ZnCdTe2 (space group P-4m2) by PET-OMAD-S (machine-learned potential) -> volume per atom 31.0 Å³ per atom
LaAcMo2N6 (space group R3) by DFT-r2SCAN -> volume per atom 13.5 Å³ per atom
Ca2Au2Pb (space group P4/mbm) by DFT-r2SCAN -> volume per atom 24.9 Å³ per atom; vs lab value: volume = 24.72 Å³/atom (293 K, diffraction)
Rb4NaBi2 (space group R-3m) by r²SCAN+rVV10 -> volume per atom 44.5 Å³ per atom
Pt2Al3 (space group P-3m1, trigonal), external pressure of 20 GPa by MACE-MPA-0 (machine-learned potential) -> volume per atom 14.7 Å³ per atom
GaBAs2 (space group P-4m2, tetragonal) by DFT (LDA) -> volume per atom 17.5 Å³ per atom
In2HfS5 (space group P-3m1, trigonal) by r²SCAN+rVV10 -> volume per atom 23.5 Å³ per atom
SnRe2O9 (space group C2/c) by DFT-r2SCAN -> volume per atom 15.9 Å³ per atom
Ta10Ir3Si3N2 (space group P-62m, hexagonal) by DFT-r2SCAN -> volume per atom 14.8 Å³ per atom
ScAlN2 (space group P4/nmm, tetragonal), (001)-plane biaxial strain: +1.6% by DFT-r2SCAN -> volume per atom 10.2 Å³ per atom
Rb2Au3Te3 (space group P-62m, hexagonal) by r²SCAN+rVV10 -> volume per atom 36.7 Å³ per atom
Sr2CaAs4 (space group Fdd2, orthorhombic) by DFT-r2SCAN -> volume per atom 27.5 Å³ per atom